The first ionization potential of uranium is 6.19 eV. For neptunium, the first ionization potential is 6.27 eV. What is the first ionization potential of plutonium? It is 6.03 eV. In the gas phase, americium has a first ionization potential of 5.97 eV as a free atom.